{"formula": "zinc-blende cadmium monosulfide", "sg": "F-43m", "case": "+2.4% strain applied along the [111] axis", "xc": "PBEsol", "energy difference ΔE with respect to the unstrained lattice [meV/atom]": 2.851, "uniaxial normal stress (compression negative) [GPa]": 1.717}
{"formula": "Li2PbGeS4", "sg": "I-42m", "xc": "PBE", "theoretical smallest valence-to-conduction band separation at the same k-point [eV]": 2.28}
{"formula": "rubidium calcium trichloride (RbCaCl3)", "sg": "Cmcm", "xc": "r²SCAN", "ΔH_f [eV/atom]": -2.58}
{"formula": "TaNbP2", "sg": "P4/mmm", "xc": "PBEsol", "average volume per atom [Å³/atom]": 15.8}
{"formula": "TbNiAl2", "sg": "Cmcm", "xc": "r²SCAN", "mass per unit volume [g/cm^3]": 6.34, "E_compound − E_competing phases [meV/atom]": -33, "DOS(E_F) [per eV per atom]": 0.40}
{"formula": "rhombohedral chromium sesquiselenide", "xc": "r²SCAN", "mass per unit volume [g/cm^3]": 5.53, "E_compound − E_competing phases [meV/atom]": -26, "crystal binding energy relative to isolated atoms [eV/atom]": 3.75, "DOS(E_F) [per eV per atom]": 0.03, "observed": "Cr2Se3 (M (monoclinic, I2/m), C2/m): density 5.84 g/cm³ (X-ray density); Cr2Se3 (phase not stated): cohesive energy 3.47 eV per atom (heats of formation)"}
{"formula": "YInSiO5", "sg": "C2/c", "xc": "r²SCAN", "average volume per atom [Å³/atom]": 12.8}
{"formula": "Bi2Sb2SeTe5", "sg": "Pm", "case": "atomically thin sheet, layer number N = 1", "xc": "LDA", "cleavage energy [J m⁻²]": 0.30}
{"formula": "LiCaC2N", "sg": "Pnma", "xc": "r2SCAN+rVV10", "theoretical smallest valence-to-conduction band separation at the same k-point [eV]": 2.79}
{"formula": "Li2CaMgCl6", "sg": "C2/c", "case": "temperature: 300", "xc": "r²SCAN", "four-phonon scattering rate of heat-carrying phonons normalized to their total rate at 300 K (Boltzmann equation, r2SCAN functional) [%]": 17, "phonon mean free path at which the normalized cumulative κ_L reaches 0.5 (BTE with r2SCAN, T = 300 K) [nm]": 16.2}
{"formula": "LaFe2AsF4", "sg": "C2", "xc": "r2SCAN+U", "average volume per atom [Å³/atom]": 19.1}
{"formula": "sphalerite (zinc monosulfide)", "xc": "r2SCAN+rVV10", "average volume per atom [Å³/atom]": 19.4, "observed": "volume 19.78 Å³/atom (diffraction)"}
{"formula": "LiSr2AgSb2", "sg": "Pmmn", "xc": "HSE06", "theoretical bandgap [eV]": 0.90}
{"formula": "CaF2·5H2O", "sg": "P1", "xc": "r2SCAN+D3", "mass per unit volume [g/cm^3]": 1.75, "E_compound − E_competing phases [meV/atom]": 38}
{"formula": "Sr2BiTaO6", "sg": "Pmm2", "case": "at p = 6 GPa", "xc": "PBEsol", "remark": "doubtful", "conduction-band effective mass [m₀]": 1.31}
{"formula": "CrPtAu", "sg": "P4mm", "xc": "PBE", "mass per unit volume [g/cm^3]": 15.74, "E_compound − E_competing phases [meV/atom]": 60, "crystal binding energy relative to isolated atoms [eV/atom]": 4.40, "DOS(E_F) [per eV per atom]": 0.65}
{"formula": "hcp Sr", "sg": "P63/mmc", "xc": "PET-OMAD-S (machine-learned potential)", "arithmetic mean of the Voigt and Reuss shear moduli [GPa]": 6.19, "VRH-averaged elastic modulus E [GPa]": 15.79, "stiffness matrix element C11 [GPa]": 20.05, "stiffness matrix element C12 [GPa]": 10.87, "stiffness matrix element C13 [GPa]": 4.10, "stiffness matrix element C33 [GPa]": 27.30, "observed": "Sr (α (A1), Fm-3m): shear modulus 6.03 GPa (298 K), Young's modulus 15.7 GPa (298 K)"}
{"formula": "BiYO2Te", "sg": "I4mm", "case": "(100)-oriented surface, 5.8 Å slab", "xc": "LDA", "surface energy per unit area [J m⁻²]": 1.17}
{"formula": "Ca2AgPCl2", "sg": "P6_3/mmc", "xc": "r2SCAN+rVV10", "ΔH_f [eV/atom]": -1.78}
{"formula": "LiAl5", "sg": "Cmmm", "xc": "phonons alone in r2SCAN, at 300 K", "r2SCAN electron mean free path at 300 K [nm]": 13.7}
{"formula": "Ca2PdN2", "sg": "Cmc21", "xc": "HSEsol", "total magnetic moment per atom [μB/atom]": 0.00}
{"formula": "C15 CaRh2", "xc": "r²SCAN", "mass per unit volume [g/cm^3]": 7.74, "crystal binding energy relative to isolated atoms [eV/atom]": 4.76, "DOS(E_F) [per eV per atom]": 1.13}
{"formula": "GdTiNbN4", "sg": "Amm2", "xc": "r²SCAN", "ΔH_f [eV/atom]": -1.52}
{"formula": "Cs2SrOsO6", "sg": "Fm-3m", "xc": "PBE", "mass per unit volume [g/cm^3]": 6.11, "crystal binding energy relative to isolated atoms [eV/atom]": 4.71}